Lu<sub>2</sub>Ir<sub>3</sub>Si<sub>5</sub> in Ibam
functional: r2SCAN
G: 64.7 GPa
elastic modulus: 174 GPa
Poisson ratio (ν): 0.34
ρ<sub>calc</sub>: 11 g/cm³
bulk modulus B: 181 GPa
universal elastic anisotropy index: 0.60

La<sub>3</sub>ZnAl<sub>3</sub>Ge<sub>2</sub> in P-62m
functional: r2SCAN
reflectance trough wavelength: 580 nm
reflectance R(λ<sub>dip</sub>): 57 %

Mn3Sn(PO4)6 in P1
functional: r2SCAN+U
C45: -0.1 GPa
C46: 0.4 GPa
C56: 8.2 GPa

amorphous C:H (42 at.% H, 1.526 g/cc)
functional: r2SCAN+rVV10
remark: a learned potential made the glass; this method failed its lab check; its conductivities tend to be low
κ<sub>AF</sub> at 300 K: 0.778 W m⁻¹ K⁻¹
heat diffusivity at 300 K: 0.479 mm²/s

Cr<sub>6</sub>AlGe in Pm-3
functional: r2SCAN
slope of ln(magnetic moment) vs. ln(volume): 2.57

SrSnP<sub>2</sub>O<sub>8</sub> in C2/m
functional: SOGGA11-X
calculated E<sub>g</sub>^dir: 8.093 eV

Ba3Sc2Cr2As2O5 in I4/mmm, (103) surface, ending in half a plane of Ba over As
functional: r2SCAN
vacuum work function: 2.83 eV

PuSeS in P2<sub>1</sub>/c
functional: r2SCAN
barycentre of the filled part of the S 3p band referenced to the Fermi energy: -3.58 eV

Y<sub>4</sub>CoIr in C2/c
functional: r2SCAN
Y 4d electron count per atom (filled states): 2.1
barycentre of the filled part of the Y 4d band referenced to the Fermi energy: -1.88 eV
Co 3d electron count per atom (filled states): 7.9
barycentre of the filled part of the Co 3d band referenced to the Fermi energy: -1.80 eV
Ir 5d electron count per atom (filled states): 8.1
barycentre of the filled part of the Ir 5d band referenced to the Fermi energy: -2.77 eV

γs-lithium iron silicate, evaluated at temperature T = 300 K
functional: r2SCAN+U
median mean free path of heat-carrying phonons: 75 nm
κ-weighted median phonon speed: 3.4 km/s
τ<sub>median</sub> of heat-conducting phonons: 18 ps

Zr3Nb2Sn2As in P4/mmm
functional: r2SCAN
mean atomic volume: 21.2 Å³ per atom

Rh4PtAl5 in P4/mmm, neutral Rh vacancy (site 1 of 2), 40-atom cell, from the pure elements
functional: optPBE-vdW
remark: doubtful: it includes the strain energy of another functional's geometry
formation energy E<sub>f</sub>: 1.92 eV

TiNb3Te6 in P6322
functional: r2SCAN+rVV10
Ti magnetic moment: 0.96 μ_B

lead diselenide in Pa-3, (111) biaxial strain, ε = -1.2%
functional: SevenNet-0 (machine-learned potential)
softest optical mode frequency at q = 0 (negative if unstable): 11.08 1/cm

NaI<sub>3</sub>O<sub>8</sub> in P-4, interstitial O (O<sub>i</sub>)
functional: r2SCAN with HSE06 band edges
(+2/+1) thermodynamic transition level above the valence band edge: 1.50 eV
(+2/+1) thermodynamic transition level below the conduction band edge: 3.15 eV

zinc tantalate in P4<sub>2</sub>/mnm, Sm at the Zn position (SmZn), at the chemical potential limit most favorable to the defect
functional: r2SCAN with HSE06 band edges
remark: further charges may be stable
formation energy (E<sub>F</sub> = E<sub>g</sub>/2): 0.65 eV

RbNaSb2O4 in C2
functional: r2SCAN
effective electron mass in the b direction: 0.65 m₀
electron effective mass along a direction 3° from [001]: 0.68 m₀
electron effective mass at 3° from the normal to the bc plane: 0.97 m₀

Na<sub>4</sub>MnSc<sub>3</sub>Te<sub>8</sub> in R-3m
functional: r2SCAN+rVV10
formation energy per atom: -1.22 eV/atom

Sr6TeSe5 in C2/m, at 300 K
functional: r2SCAN+rVV10
frequency ω at which the normalized cumulative κ<sub>L</sub> of 100 nm grains reaches 50%: 70 1/cm
frequency ω at which the normalized cumulative κ<sub>L</sub> of 100 nm grains reaches 90%: 116 1/cm

CaZn<sub>2</sub>WN<sub>4</sub> in Pmn2<sub>1</sub>, evaluated at temperature T = 600 K
functional: r2SCAN
phonon frequency below which 50% of the heat is carried: 55 1/cm
phonon frequency below which 90% of the heat is carried: 130 1/cm

Pd<sub>10</sub>CoNi in I4/mmm
functional: r2SCAN
calculated band gap E<sub>g</sub>: 0.00 eV

Ga6Cr4Se15 in Cm
functional: r2SCAN
density-of-states mass of conduction electrons: 7.0 m₀
effective density of states at the conduction band edge at 300 K: 4.7e+20 cm⁻³
E(next same-spin CB) − E(lowest CB): 0.25 eV
energy separation to the opposite-spin conduction band minimum: 0.90 eV
hole effective mass: 2.0 m₀
hole DOS mass m<sub>dh</sub>: 1.4 m₀

Zn<sub>2</sub>TeSe in P3m1, H at an interstitial site (H<sub>i</sub>)
functional: DD-RSH-CAM
(+1/−1) thermodynamic transition level above the valence band edge: 1.12 eV
(+1/−1) thermodynamic transition level below the conduction band edge: 0.84 eV

Ce<sub>4</sub>MoO<sub>10</sub> in R-3m
functional: r2SCAN+U
density-of-states mass of conduction electrons: 20 m₀
effective density of states at the conduction band edge at 300 K: 2.2e+21 cm⁻³
E(next same-spin CB) − E(lowest CB): 0.02 eV
energy separation to the opposite-spin conduction band minimum: 0.01 eV
hole effective mass: 5.1 m₀
hole DOS mass m<sub>dh</sub>: 6.1 m₀

AlSb in F-43m
functional: G0W0@r2SCAN (with r2SCAN's spin-orbit coupling added)
calculated lowest direct G₀W₀ quasiparticle gap including SOC: 2.23 eV
lowest direct bandgap relative to the fundamental bandgap (one-shot GW with spin-orbit interaction): 0.41 eV

CuRu2O6 in Pbcn
functional: r2SCAN+U
bulk modulus: 159 GPa

CuMgInTe<sub>3</sub> in Cm, p-type carriers
functional: HSE06 with spin–orbit coupling
maximum PF/τ at 300 K: 7.0 ×10¹⁰ W/(m K² s)
maximum PF/τ at 600 K: 21 ×10¹⁰ W/(m K² s)
maximum PF/τ at 900 K: 36 ×10¹⁰ W/(m K² s)

Sm<sub>3</sub>Cu<sub>4</sub>Ge<sub>4</sub> in Immm
functional: r2SCAN
mean imaginary part of the interband dielectric function from 800 to 2500 nm: 19

NbBrCl<sub>3</sub> in C2/m
functional: r2SCAN+rVV10 shifted to the HSE06 gap
calculated energy difference ΔE (absorption onset minus band gap): 0.55 eV
direct-transition absorption onset at α = 10 × 10⁴ cm⁻¹: 3.40 eV
coefficient of direct absorption for 589 nm light: 0.33 per μm
ideal PCE at 0.5 μm absorber thickness (direct transitions only): 10.2 %

alpha-MoO3 in Pnma, on the r2SCAN+rVV10 structure
functional: evGW0
calculated smallest direct gap: 4.86 eV
measured: MoO3 (orthorhombic alpha-MoO3, Pnma): smallest direct gap 3.2 eV (nanostructure, diffuse reflectance spectroscopy)

RbMgScSe3 in No. 11
functional: r2SCAN+rVV10
energy above the convex hull: 47 meV atom⁻¹
cohesive energy E<sub>c</sub>: 4.18 eV/atom
ρ<sub>calc</sub>: 3.82 g/cm³

amorphous gallium magnesium indium tin oxide (Ga<sub>0.37</sub>Mg<sub>0.29</sub>In<sub>0.28</sub>Sn<sub>0.06</sub>O<sub>1.385</sub>)
functional: r2SCAN+rVV10
remark: a learned potential made the glass
k<sub>min</sub>(300 K) in the Cahill-Pohl model: 1.0 W m⁻¹ K⁻¹
Cahill–Pohl κ<sub>min</sub> in the high-temperature limit: 1.2 W m⁻¹ K⁻¹
v<sub>L</sub>: 5.57 km/s
transverse sound speed c<sub>T</sub>: 2.87 km/s